Computed values

We ran r²SCAN+rVV10 on NaGa2I3 (I4/mmm, No. 139) and found that its quadrupole coupling size (Ga) is 3.24 MHz and its highest NQR line (Ga) is 1.62 MHz. We ran r²SCAN on Ba3Rh4Ge4 (I-43m, No. 217) and found that its field gradient Vzz (Ge) is -7.74 ×10²¹ V/m², its field gradient's asymmetry (Ge) is 0.00, its quadrupole coupling size (Ge) is 36.7 MHz and its highest NQR line (Ge) is 6.11 MHz. We ran r²SCAN + SOC on mobile holes (h⁺) in La2W3O12 (C2/c, No. 15) (remark: The holes are so heavy that they may hop rather than move in bands, which the calculation assumes) and found that its Seebeck coefficient at 300 K (doping 1e+18 per cm³) is 720 μV/K, its Seebeck coefficient at 300 K (doping 1e+19 per cm³) is 522 μV/K, its Seebeck coefficient at 300 K (doping 1e+20 per cm³) is 324 μV/K and its Seebeck coefficient at 300 K (doping 1e+21 per cm³) is 134 μV/K. We ran r²SCAN with HSE06 band edges on N on O's site in Y3ScO6 (Cmc21) (site 4a at 0 0.48 0.83, in the growth that favours it most) and found that its formation energy with Fermi level in mid gap is 1.27 eV. We ran HSE on La2(CN2)3 (C2/m, No. 12) and found that its theoretical least direct gap is 3.83 eV. We ran r²SCAN on CeCoGe3 (I4mm) and found that its field gradient Vzz (Co) is -2.66 ×10²¹ V/m², its field gradient's asymmetry (Co) is 0.02, its quadrupole coupling size (Co) is 27.0 MHz and its highest NQR line (Co) is 5.79 MHz. When ScPS2 (C2/c) is calculated with OFR2, the theoretical band gap is 0.00 eV. When a Se vacancy in ordered BeTe0.6Se0.4 (I-4m2, No. 119) is calculated with DD-RSH-CAM, the transition level above valence band (+2/+1) is 1.57 eV, the transition level below conduction band (+2/+1) is 1.38 eV, the transition level above valence band (+1/0) is 1.74 eV and the transition level below conduction band (+1/0) is 1.22 eV. When Ra2PdO3 (Immm) is calculated with r²SCAN, the energy above hull is 0.0 meV/atom, the cohesive energy is 4.63 eV/atom, the density is 8.89 g/cm³ and the formation energy with spin-orbit coupling is -2.043 eV/atom. We ran r²SCAN+U on BaLaAgFeO5 (P4/nmm, No. 129) and found that its shear modulus is 50 GPa and its Young's modulus is 130 GPa. When SrMg2F6 (P-31m, No. 162) is calculated with r²SCAN, the gap slope with pressure is 79.0 meV/GPa, the theoretical gap slope with log volume is -5.76 eV, the theoretical least direct gap slope with log volume is -5.50 eV and the hydrostatic bulk modulus is 73.0 GPa. We ran r²SCAN on Zr2CoH5 (P4/ncc, No. 130) (remark: metallic, and in good metals electrons carry most of the heat) and found that its bulk over shear modulus is 1.88, its longitudinal sound speed is 6.35 km/s, its transverse sound speed is 3.54 km/s, its mean sound speed is 3.95 km/s, its Debye temperature is 578 K and its minimum lattice thermal conductivity is 1.8 W/(m K). When C7H11NO5 (P-1) is calculated with r²SCAN+rVV10, the distance to the next valence band is 0.28 eV. When Ba2MnTiO6 (R-3m, No. 166) (absolute temperature 600 K) is calculated with r²SCAN+U, the cubic forces at classical thermal displacements percent of harmonic is 20, the four phonon percent of heat carrying phonons scattering is 10 and the tunnelling percent of conductivity is 24. When Si13As9 (P2/m, No. 10) is calculated with r²SCAN, the density is 3.01 g/cm³, the energy above competing phases is 30 meV/atom and the cohesive energy is 4.00 eV/atom. We ran r²SCAN on a dilute P solute in WGe2 (Pnma) (remark: it replaces Ge) and found that its heat of solution at saturation is 0.43 eV and its change of volume is -3.1 Å³ per solute atom. We ran PBEsol+DMFT on Ta3NbN4 (Pmm2) and found that its largest lasting moment of a d shell in the paramagnet is 0.000 μB, its largest instantaneous moment of a d shell is 1.568 μB and its mass enhancement of the quasiparticles is 1.021. We ran HSE on Sr2ScAgO4 (P4/mmm, No. 123) and found that its theoretical smallest direct gap is 3.293 eV. In experiments on unstrained TiAl2 (Cmmm), the volume is 16.09 Å³/atom (diffraction). When h-TiAl2 (-1% (100) biaxial strain) is calculated with GGA-PBEsol, the volume is 15.4 Å³ per atom. When Ba2Ca4Bi3F2 (I4/mmm) is calculated with r²SCAN+rVV10, the energy of formation is -1.92 eV per atom. When Rh7Ag (Fm-3m) (-2.4% biaxial strain in the (001) plane) is calculated with r²SCAN+rVV10, the volume is 13.6 Å³ per atom. When Sr4SbBiO (I4mm, No. 107) is calculated with SevenNet-0 (machine-learned potential), the lowest optical phonon at the zone centre (negative if imaginary) is 36.30 cm⁻¹. When LaSc2Pd (P4/mmm, No. 123) is calculated with r²SCAN, the states at the Fermi level is 0.53 per eV per atom. We ran r²SCAN + SOC on WCr2B4 (Immm) and found that its magnetic anisotropy constant is 1.31 MJ/m³ and its magnetic anisotropy energy is 0.25 meV per magnetic atom.